We ran r²SCAN on CsO6Te2 (space group R-3m, No. 166) and found that its theoretical band gap is 0.97 eV. Experimentally, it has a band gap of 1.36 eV (powder, diffuse reflectance).

When BaMoO6P (space group P312, No. 149) is calculated with HSE (remark: not the ground state), the theoretical band gap is 2.25 eV.

We ran r²SCAN on fluorite-type H2Y and found that its theoretical band gap is 0.00 eV.

We ran HSE on BaCl4Zn (space group Pbcn, No. 60) and found that its theoretical band gap is 6.25 eV.

We ran HSE on CrGa2NiO6 (space group C2/c, No. 15) and found that its theoretical band gap is 1.34 eV.

When CoSi3Zr2 (space group P63/mmc, No. 194) is calculated with LDA, the theoretical band gap is 0.00 eV.

We ran HSE on C8H18Cl3FeN2O6 (space group C2, No. 5) and found that its theoretical band gap is 3.41 eV.

When BiCaO3 (space group R3, No. 146) (at p = 10 GPa) is calculated with HSE, the theoretical band gap is 3.37 eV.

We ran r2SCAN+rVV10 on HgBi2O4 (space group C2/m) (remark: doubtful: it relaxed to a cell whose proportions differ from the given one's by over 8%) and found that its theoretical band gap is 2.44 eV.

When GaMn2Mo (space group P4/mmm, No. 123) is calculated with WC (remark: doubtful), the theoretical band gap is 0.00 eV.

We ran HSE on Cs2Np2PuTe6 (space group C2/m, No. 12) and found that its theoretical band gap is 0.00 eV.

When CuHPuSb (space group P3m1, No. 156) is calculated with HSE, the theoretical band gap is 0.50 eV.

When MoO4W (space group P-1, No. 2) is calculated with HSE, the theoretical band gap is 0.00 eV.

We ran HSE on GaLiS2 (space group I-42d, No. 122) and found that its theoretical band gap is 4.27 eV. When GaLiS2 (orthorhombic Pna21) is measured, the band gap is 4.15 eV (single crystal, optical absorption).

When S3Zr (space group P21/m, No. 11) is calculated with HSE, the theoretical band gap is 1.98 eV. As measured, S3Zr (P21/m) has an optical gap of 2.2 eV (ZrSe3 type, optical absorption).

When FeGeMn (space group Pmmn, No. 59) (at p = 4 GPa) is calculated with GGA-PBEsol, the theoretical band gap is 0.00 eV.